compound & space group & case & functional & remark & result & measured \\
\hline
YHfZr$_{7}$Al$_{3}$ & Cmmm, No. 65 & partner: MgO(001) & r2SCAN & - & r²SCAN work of adhesion W$_{ad}$ with MgO(001) 1.75 J/m² & - \\
CeBr$_{3}$ & P6$_{3}$/m, No. 176 & - & r²SCAN+U and HSE06 & - & centre of the most intense infrared absorption band 108 cm^-1; highest infrared intensity among the vibrational modes 269 km/mol; total integrated IR intensity 591 km/mol; highest polar longitudinal optical phonon frequency 191 cm^-1 & - \\
Rb$_{2}$KHoF$_{6}$ & I4/m, No. 87 & - & PBEsol & - & net spin moment 0.40 Bohr magnetons per atom & - \\
Mg$_{2}$AgSb & Fm$\bar{3}$m, No. 225 & - & PET-MAD-S 1.6+D3(BJ) (machine-learned potential) & - & mean atomic volume 20.4 Å^3/atom & - \\
K$_{4}$TlNp$_{3}$Se$_{8}$ & R$\bar{3}$m, No. 166 & - & r²SCAN+rVV10 & - & net spin moment 0.00 Bohr magnetons per atom & - \\
YRuIrP$_{2}$ & I$\bar{4}$m2, No. 119 & 99Ru Mössbauer spectrum & r2SCAN & - & isomer shift at Ru nuclei with respect to a metallic Ru absorber -0.55 mm/s; quadrupolar coupling constant at the Ru nucleus -0.13 mm/s; EFG tensor eigenvalue V$_{zz}$ for Ru -1.63 ×10²¹ V/m²; η$_{Q}$(Ru) 0.00 & - \\
Sn$_{2}$Ta$_{3}$SbO$_{12}$ & P1, No. 1 & - & r2SCAN & - & mean nearest-neighbour (NN) distance of tantalum for a coordination number of 6 2.007 angstrom & - \\
Hf$_{3}$Ti$_{2}$In$_{3}$ & P6$_{3}$/mcm, No. 193 & - & r2SCAN & - & Hf 5d PDOS at E$_{F}$ (states/eV/Hf atom) 0.94; Ti 3d PDOS at E$_{F}$ (states/eV/Ti atom) 0.85; In 5s PDOS at E$_{F}$ (states/eV/In atom) 0.005; In 5p PDOS at E$_{F}$ (states/eV/In atom) 0.12 & - \\
Cs$_{2}$W$_{3}$O$_{9}$(TeO$_{3}$) & P6$_{3}$, No. 173 & - & r²SCAN shifted to the HSE06 gap & - & direct optical absorption onset E$_{onset}$ at 1 μm⁻¹ 4.20 eV; calculated E$_{onset}$ − E$_{g}$ 0.11 eV; direct optical absorption onset E$_{onset}$ at 10 μm⁻¹ 4.94 eV; absorption coefficient at 589 nm from direct transitions 0.00 per μm; ideal solar cell efficiency η (thickness L = 0.5 μm, direct absorption) 0.0 % & - \\
LaAuSTe & R$\bar{3}$m, No. 166 & - & r²SCAN+D3(BJ) & - & E$_{f}$ -1.43 eV/atom & - \\
CaBi$_{2}$O$_{6}$ & P$\bar{3}$1m, No. 162 & - & r2SCAN & - & calculated E$_{gap}$ 1.61 eV & - \\
Y$_{2}$TeO$_{6}$ & P2$_{1}$2$_{1}$2$_{1}$, No. 19 & T = 300 K & r2SCAN & - & lattice thermal conductivity (κ$_{l}$) along [100] 4.6 W/(m K); b-direction phonon thermal conductivity k$_{ph}$ 4.2 W/(m K); lattice thermal conductivity along [001] 4.2 W/(m K) & - \\
Sb2B3N3TeI & R32 & - & HSE06 & - & calculated E$_{gap}$ 1.23 eV & - \\
Gd2SnI2 & P-3m1 & - & r²SCAN+rVV10 & - & G-modulus 13.1 GPa; tensile modulus 33.2 GPa; Poisson's ratio (μ) 0.27; D$_{calc}$ 6.34 g/cm³; inverse volume compressibility 22.8 GPa; universal anisotropy factor A$_{U}$ 0.95 & - \\
CaLaPt$_{2}$As$_{2}$ & P$\bar{3}$m1, No. 164 & - & r2SCAN & - & second-order elastic constant C$_{11}$ 200 GPa; second-order elastic constant C$_{12}$ 120 GPa; second-order elastic constant C$_{13}$ 42.2 GPa; second-order elastic constant C$_{33}$ 116 GPa; second-order elastic constant C$_{44}$ 32.9 GPa; second-order elastic constant C$_{14}$ -6.0 GPa & - \\
Hf$_{2}$FeZn & P4/mmm, No. 123 & - & PBEsol & - & elastic stiffness coefficient c$_{12}$ 99.68 GPa; elastic stiffness coefficient c$_{13}$ 115.7 GPa; elastic stiffness coefficient c$_{33}$ 192.6 GPa; elastic stiffness coefficient c$_{44}$ 52.26 GPa; highest spin magnetic moment among all atomic sites 0.683 μB; MAE per atom (> 0 for easy axis) -0.020 meV per atom & - \\
ScAlGa & Cmcm, No. 63 & - & PET-OMat-S (machine-learned potential) & - & E$_{f}$ -0.49 eV/atom & - \\
RbSmP$_{4}$O$_{12}$ & C2/c, No. 15 & - & r2SCAN & - & rms vibrational amplitude of rubidium along a single axis at T = 0 K 0.057 angstrom; rms vibrational amplitude of samarium along a single axis at T = 0 K 0.032 angstrom; rms vibrational amplitude of phosphorus along a single axis at T = 0 K 0.042 angstrom; rms vibrational amplitude of oxygen along a single axis at T = 0 K 0.061 angstrom & - \\
Ba13Sn8Si6As22 & I-42m & In on Sn's site, in the growth that favours it most & r²SCAN+rVV10 with HSE06 band edges & further charges may be stable & E$_{form}$ (E$_{F}$ at midgap) 0.44 eV & - \\
Al2PAs & - & (110) film, about 8 Å thick, with N for the outermost As & PBEsol & - & electron affinity (EA) 4.09 eV & - \\
HfTi3Ge4 & Pmmm & +2.25% shear strain between [100] and [010] & LDA & - & density of states within about 0.2 eV of the Fermi energy 0.547 states/eV per atom; total energy per atom referenced to zero strain 0.902 meV per atom; σ$_{shear}$ 0.805 GPa & - \\
L12 Pt3Ag & Pm-3m & - & r2SCAN & - & G-modulus 64 GPa; tensile modulus 176 GPa & - \\
Sr2CuO3 & Immm & -2% biaxial strain in the (010) plane & rMS-RPBEl & - & mean atomic volume 14.7 Å^3/atom & unstrained Sr2CuO3 (Immm): volume 14.54 Å³/atom (diffraction) \\
D0c Pt$_{3}$Al & - & Li at the Al position, substitution level 1/8 & r²SCAN+rVV10 & doubtful: the cell's symmetry or starting geometry may have kept it from a lower structure & density of states within about 0.4 eV of the Fermi energy 0.591 states/eV per atom & - \\